Simulation summary

B2 ScRu / DFT-r2SCAN / resistivity ρ at 300 K 6.7 μΩ-cm
SrCu2Ge2 (I4/mmm) / DFT-PBEsol / phonon-limited resistivity along the most conductive direction at 300 K 7.67 μΩ-cm / ρ_max/ρ_min over crystal directions 1.80 / resistivity due to phonon scattering at 77 K, calculated with Ziman's formula 1.93 μΩ-cm / phonon-limited TCR at 300 K 0.355 % per K / electron mean free time in the Drude model at 300 K 13.2 fs / DFT-PBEsol intraband plasma frequency 5.84 eV
PbHfO3 (R3c, no. 161), start: r²SCAN / GW (G0W0@r²SCAN) / calculated energy gap 4.44 eV [expt.: PbHfO3 (perovskite, Pbam): band gap 3.4 eV (optical measurement)]
beta-tin Si (I41/amd, no. 141) / SCAN / cell volume per atom 15.1 A^3/atom [expt.: Si (Fd-3m): volume 20.02 Å³/atom (298 K, diffraction)]
ordered Rb0.5K0.5Se (P-62m, no. 189), gap: HSE06, wavelength: 480, thickness: 500 / an independent-particle absorption spectrum (r²SCAN+rVV10, shifted to HSE06's gap) / calculated blueshift of the optical absorption onset from the electronic band gap 2.15 eV / α(480 nm) 0.78 per μm / maximum theoretical power conversion efficiency (PCE) of a solar absorber layer 500 nm thick 6.8 % / index of refraction at 480 nm 2.00 / birefringence (λ = 480 nm) 0.481
B2 CoAl, ε_biax = -1.5% in the (001) plane, all other strains zero / EAM (force field) / E(ε) − E(0) 5.446 meV atom⁻¹ / avg. in-plane stress (+ = tension) -4.712 GPa
DyOs3B2 (P6/mmm) / DFT-r2SCAN (remark: 4f moments left out) / net magnetization 0.00 Bohr magnetons per atom
RbAuBr2 (Pnma) / r²SCAN+rVV10 / bulk modulus B 14 GPa
Zr4P3Te2 (P-3m1) / r²SCAN+rVV10, from the Fermi surface / ⟨ħω_p⟩ 3.60 eV
ZnIr2S4 (Fd-3m, no. 227) / DFT-HSE06 / calculated smallest valence-to-conduction band separation at the same k-point 2.13 eV
LiPd7 (Fm-3m, no. 225) / DFT-PBEsol / formation energy -0.15 eV atom⁻¹
Mg2VN3 (Cmcm, no. 63) / DFT-r2SCAN / net magnetization 0.00 Bohr magnetons per atom